r²SCAN gives defect chalcopyrite ZnAl2Se4 a phonon free energy Fph(50 K) of 36 meV/atom, a phonon free energy Fph(100 K) of 32 meV/atom, a phonon free energy Fph(200 K) of 14 meV/atom, a phonon free energy Fph(298 K) of -15 meV/atom, a phonon free energy Fph(600 K) of -144 meV/atom and a phonon free energy Fph(1000 K) of -374 meV/atom.

PET-OMat-S (machine-learned potential) predicts that cubic Mg2Si has a polycrystalline shear modulus in the Voigt-Reuss-Hill approximation of 45.83 GPa, a Hill-averaged Young's modulus of 110.0 GPa, an elastic stiffness constant C11 of 126.9 GPa, an elastic stiffness constant C12 of 28.28 GPa, an elastic stiffness constant C44 of 43.64 GPa and a ν (Hill average) of 0.200. In experiments on it, the shear modulus is 47.6 GPa (single crystal, isotropic average of measured single-crystal elastic constants), the Young's modulus is 117.7 GPa, the C11 is 121 GPa (300 K), the C12 is 22 GPa, the C44 is 46.4 GPa (single crystal, 298 K, adiabatic) and the Poisson's ratio is 0.18.

r²SCAN gives BaCa7Mg5 (#44) (remark: metallic, and in good metals electrons carry most of the heat) a B/G of 2.02, a longitudinal sound velocity vL of 4.35 km s⁻¹, a transverse sound velocity of 2.37 km s⁻¹, an average sound velocity of 2.65 km s⁻¹, a Debye temperature of 239 K and a κL,min of 0.46 W m-1 K-1.

r2SCAN+rVV10 predicts that InSn2Bi (#122) has a wavelength of the dip in reflectivity of 720 nm and a reflectance at the dip of 41 %.

r²SCAN gives Mg2AlVO6 (#146) a shear elastic modulus of 84.8 GPa, an elastic modulus (E) of 218 GPa, a Poisson's ratio ν of 0.28, a D_calc of 3.91 g/cm³, a bulk modulus of elasticity of 166 GPa and a universal elastic anisotropy (AU) of 1.3.

rSCAN predicts that Y2Ag2Te3S (Cm) has an atomic volume of 27.7 A^3/atom.

r²SCAN gives cubic BP a Fröhlich coupling constant α for electrons of 0.007, an e⁻ polaron binding energy of 0.76 meV, an electron effective mass including polaronic renormalisation of 0.32 m0, a hole Fröhlich coupling constant of 0.008, a polaronic binding energy of a hole of 0.82 meV and a hole effective mass including the polaron correction of 0.39 m0.

r2SCAN with HSE06 band edges predicts that Mg on Al's site in Ca3Al2N4 (C2/c) (remark: further charges may be stable) has a ZPL (e⁻ capture at q = 0) of 3.00 eV, a lattice relaxation energy for electron capture by the 0 charge state of 0.60 eV, an avg. phonon energy (e⁻ capture at q = 0) of 62 meV, a lower bound on the Huang–Rhys factor S for electron capture in charge state 0 of 9.6, a classical electron capture barrier for charge state 0 of 2.42 eV and a PL band maximum ħω_max for radiative capture of a CBM electron in charge state 0 of 2.40 eV.